First-principles data

Calculations on LiPd4InSi (P4/mmm, no. 123) with r2SCAN meta-GGA yield a bulk modulus of 137 GPa.

With r2SCAN+rVV10, we obtain for zinc phosphorus triselenide (R-3, no. 148) a bulk modulus of 32 GPa.

With MACE-MPA-0 (machine-learned potential), we obtain for PdPtGeSi (P2_1, no. 4) (m/n superlattice, m = 2, n = 2) a bulk modulus of 144 GPa.

Calculations on LuFe2Si2 (I4/mmm, no. 139) (ISPIN = 1) with r2SCAN meta-GGA yield a bulk modulus of 161 GPa.

Calculations on Pd3Pt2In6 (P4/mmm, no. 123) with DFT (PBE) yield a bulk modulus of 106 GPa.

Calculations on HfAu2Zn (Fm-3m) with DFT (PBEsol) yield a bulk modulus of 159 GPa.

Calculations on NiAs-type PtSn (P63/mmc) (at 4 GPa) with DFT (PBEsol) yield a bulk modulus of 168 GPa.

With PET-OMAD-S (machine-learned potential), we obtain for LaAgSb2 (P4/nmm, no. 129) a bulk modulus of 66 GPa. Measurements on it find a bulk modulus of 74 GPa (powder, synchrotron XRD in a diamond anvil cell).

Calculations on Ag3NbTe2S2 (Cmm2, no. 35) with DFT (PBEsol) yield a bulk modulus of 28 GPa.

With r2SCAN meta-GGA, we obtain for CsScSe2 (R-3m, no. 166) a bulk modulus of 42 GPa.

With PET-OMat-S (machine-learned potential), we obtain for Ti2VC2N (I4mm, no. 107) a bulk modulus of 265 GPa.

With PET-MAD-S 1.6 (machine-learned potential), we obtain for Ti2VC3 (I4/mmm) a bulk modulus of 239 GPa.